Simulation summary

PBEsol run on AlB2-type tantalum diboride (TaB2) finished: lowest ω_opt(Γ) (< 0 if imaginary) = 414.0 cm^-1, average linear thermal expansion coefficient at 300 K = 6.188 ppm/°C, basal-plane linear expansion coefficient α⊥ at 300 K = 3.337 ppm/°C, CTE ∥ c at 300 K = 11.89 ppm/°C, Grüneisen constant γ at 300 K = 1.937, Cp(300 K) = 50.52 J/(mol K) [experimental value: linear thermal expansion coefficient = 8.4 10⁻⁶/K (293 to 1923 K), linear thermal expansion coefficient = 5.85 10⁻⁶/K (polycrystal, in the basal plane, 298 to 1023 K, high-temperature X-ray diffraction), linear thermal expansion coefficient = 7.14 10⁻⁶/K (along c, 300 to 1000 K, X-ray diffraction), heat capacity = 48.12 J/(mol K) (298.15 K)]
PBEsol run on Cu2Sc (I4/mmm, No. 139) finished: lowest ω_opt(Γ) (< 0 if imaginary) = 164.0 cm^-1, average linear thermal expansion coefficient at 300 K = 13.50 ppm/°C, basal-plane linear expansion coefficient α⊥ at 300 K = 14.57 ppm/°C, CTE ∥ c at 300 K = 11.37 ppm/°C, Grüneisen constant γ at 300 K = 1.710, Cp(300 K) = 72.87 J/(mol K)
PBEsol run on Al3As2N (I-4m2, No. 119) finished: lowest ω_opt(Γ) (< 0 if imaginary) = 78.60 cm^-1, average linear thermal expansion coefficient at 300 K = 4.782 ppm/°C, Grüneisen constant γ at 300 K = 0.679, Cp(300 K) = 125.76 J/(mol K), entropy S at T = 298.15 K = 139.56 J/(mol K)
PET-OMAD-S (machine-learned potential) run on GeSi3 (P3m1, No. 156) finished: entropy S at T = 298.15 K = 93.96 J/(mol K)
PET-OMAD-S (machine-learned potential) run on Al2PSb (P3m1, No. 156) finished: entropy S at T = 298.15 K = 112.20 J/(mol K)
PBEsol, harmonic run on BeInAlTe4 (I-4) finished: phonon entropy at 298 K calculated with the PBEsol functional = 265.3 J/(mol K), lowest phonon frequency at cell-doubling q-points (PBEsol, negative if imaginary) = 36 cm^-1, GGA-PBEsol frequency of the top Gamma-point phonon excluding the LO shift = 469 cm^-1, average phonon frequency (PBEsol) = 173 cm^-1, harmonic ZPVE at the GGA-PBEsol level = 32.2 meV/atom, top-to-bottom frequency ratio of the lowest-lying gap in the PBEsol phonon spectrum (1 when there is no gap) = 1.13
PBEsol, quasi-harmonic to first order, at constant pressure, with the electrons' part, if any run on CsCl-type TbTl finished: PBEsol specific heat at constant pressure at 300 K = 51.6 J/(mol K)
PBEsol run on cubic cadmium fluoride (CdF2) finished: lowest ω_opt(Γ) (< 0 if imaginary) = 217.9 cm^-1, entropy S at T = 298.15 K = 84.24 J/(mol K) [experimental value: standard entropy = 77.4 J/(mol K) (single crystal, 298 K)]
PET-MAD, anharmonic (SCPH), at 300 K, on a structure that the potential relaxed and DFT didn't run on LaZnSbO (P4/nmm), temperature: 300 finished: equilibrium volume at 300 K (SCPH, MLIP) = 21.68 Å³/atom, S_vib (300 K, SCPH, MLIP) = 143.6 J/(mol K)
PBEsol run on gamma-MoC (P-6m2) finished: lowest ω_opt(Γ) (< 0 if imaginary) = 546.3 cm^-1, average linear thermal expansion coefficient at 300 K = 3.746 ppm/°C, basal-plane linear expansion coefficient α⊥ at 300 K = 3.905 ppm/°C, CTE ∥ c at 300 K = 3.428 ppm/°C, Grüneisen constant γ at 300 K = 1.472, Cp(300 K) = 34.82 J/(mol K) [experimental value: MoC (hexagonal): linear thermal expansion coefficient = 5.76 10⁻⁶/K; MoC (phase not stated): heat capacity = 8.99 cal/(mol K) (298 K)]
a learned potential, harmonic, on a structure that the potential relaxed and DFT didn't run on Sc2Sn (Pnma, No. 62) finished: upper edge divided by lower edge of the lowest-frequency gap in the phonon spectrum computed with a machine-learning force field (1 without a gap) = 1, vibrational zero-point energy calculated with a machine learning force field = 30.1 meV/atom, vibrational entropy at 298 K by a learned potential = 101.1 J/(mol K)
a learned potential, harmonic, at constant volume, on a structure that the potential relaxed and DFT didn't run on Na3PO4 (trisodium phosphate) (Ccc2, No. 37) finished: harmonic vibrational heat capacity at T = 298 K using a machine-learning force field (MLFF) = 146.4 J/(mol K) [experimental value: Na3PO4 (tetragonal, P-421c): heat capacity = 153.47 J/(mol K) (298 K)]
PET-OMAD-S (machine-learned potential) run on cubic KTO (KTaO3), 6 GPa finished: lowest ω_opt(Γ) (< 0 if imaginary) = 137.3 cm^-1, average linear thermal expansion coefficient at 300 K = 3.754 ppm/°C, Grüneisen constant γ at 300 K = 0.911, Cp(300 K) = 100.40 J/(mol K), entropy S at T = 298.15 K = 108.40 J/(mol K) [experimental value: KTaO3 (Pm-3m) at ambient pressure: heat capacity = 100 J/(mol K) (powder, 303.15 K, differential scanning calorimetry); KTaO3 (cubic perovskite, Pm-3m) at ambient pressure: linear thermal expansion coefficient = 6.7 10⁻⁶/K (single crystal), Grüneisen parameter = 1.4 (298 K)]
PBE run on w-boron nitride (BN) (P6_3mc, No. 186) finished: entropy S at T = 298.15 K = 6.932 J/(mol K) [experimental value: BN (hexagonal, P63/mmc): standard entropy = 14.8 J/(mol K) (298 K)]
r2SCAN+U, harmonic, at constant volume run on Li4MoO5 (P-1, No. 2) finished: CV at 298 K (harmonic, r²SCAN+U) = 185 J/(mol K)
PBEsol, quasi-harmonic to first order, at constant pressure, with the electrons' part, if any run on HHgRhSr (P-6m2, No. 187) finished: PBEsol specific heat at constant pressure at 300 K = 85.6 J/(mol K)